Simulation summary

Sr4YbF10 in I4/mmm, #139 / HSE / calculated band gap: 2.2 eV
Ag6AsPS6 in R3, #146, under 0.5 GPa / optB88-vdW / calculated band gap: 1.1 eV
EuSiF6 in R-3m, #166 / HSE / calculated band gap: 4.7 eV
KBiCdCl6 in P-31c / HSE / calculated band gap: 5.0 eV
gamma-TaNO, +0.8% biaxial strain parallel to (100) / GGA-PBEsol / calculated band gap: 2.1 eV [lab value: unstrained TaNO (C2/m): optical gap = 2.15 eV (roughly, at an unstated temperature)]
Ta2W2MoN5 in P3m1, +2.4% uniaxial strain along [0001], other dimensions held / HSE / calculated band gap: 0.0 eV
Cs3ReH8 in I-42m, #121 / HSE / calculated band gap: 2.9 eV
ordered Ta0.5Nb0.5W0.5Mo0.5 in F-43m, #216, uniaxial strain ∥ [001]: +1.5% / MS1 / calculated band gap: 0.0 eV